Simulation summary

At the r2SCAN level, tetragonal RbBa2Ta3O10 (space group I4mm) shows a magnetic moment of 0.00 μB per atom. At the r2SCAN level, cubic AcB6 (space group Pm-3m) shows a formation energy of -0.61 eV per atom. In the lab, YOF (R-3m) shows a formation enthalpy of -1235 kJ/mol (powder, 298 K, oxide melt drop solution calorimetry). According to r2SCAN+D4, rhombohedral YOF (space group R-3m) has a formation energy of -4.25 eV per atom. According to r2SCAN+rVV10, orthorhombic CsCuZrSe3 (space group Cmcm) has a formation energy of -1.35 eV per atom. In experiments on CsNO3 (P31), the formation enthalpy is -506.1 kJ/mol (298.15 K, National Bureau of Standards evaluation of thermochemical measurements). According to r2SCAN+rVV10, orthorhombic CsNO3 (space group Pmmn) has a formation energy of -1.13 eV per atom. At the r2SCAN+rVV10 level, monoclinic NaLi2TlCl6 (space group C2/m) shows a lowest optical vibration of 73 cm⁻¹, a highest vibration at Γ, with the longitudinal shift of 370 cm⁻¹, a total width of the hyperbolic ranges of 218 cm⁻¹ and a lowest polar vibration of 92 cm⁻¹. At the r2SCAN level, rhombohedral AuInS2 (space group R-3m) shows a calculated least direct gap of 1.44 eV. According to PBE, a neutral vacancy on the Al sublattice (V_Al) (site 5 of 5) in trigonal In2GaAl5N8 (space group P3m1) (48 atoms per supercell) (remark: doubtful: the moment doesn't fit the electron count, so bands are partly filled on this k-mesh) has a net spin moment of the cell of 2.794 μB and a largest spin moment on one atom of 0.443 μB. As measured, ZrN (NaCl type, Fm-3m) at ambient pressure has a resistivity of 13.6 μΩ cm (298 K). At the r2SCAN level, rock-salt ZrN (2.5 GPa) shows a phonon-limited resistivity at 300 K of 14.0 μΩ cm. According to r2SCAN+rVV10, tetragonal Li5Al6H5 (space group I4/mmm) has a magnetic moment of 0.00 μB per atom. At the r2SCAN+rVV10 level, monoclinic ThTe2Br2 (space group C2/m) shows a volume of 35.3 Å³ per atom. According to r2SCAN, Ho3WN4 (space group Fm-3m) (no spin) has a formation energy of -1.39 eV per atom. According to r2SCAN+rVV10, monoclinic RbMoS2 (space group C2/c) has a volume of 27.0 Å³ per atom. At the WC level, antifluorite Li2Se (space group Fm-3m) shows a calculated band gap of 2.82 eV. According to HSE06, rhombohedral RbK2Cu3P2 (space group R-3m) has a calculated least direct gap of 2.08 eV. At the r2SCAN+rVV10 level, La3SnB (space group Pm-3m) shows a density of 6.09 g/cm³, an energy above competing phases of 170 meV/atom, a cohesive energy of 4.94 eV/atom and a states at Fermi level of 0.35 per eV per atom.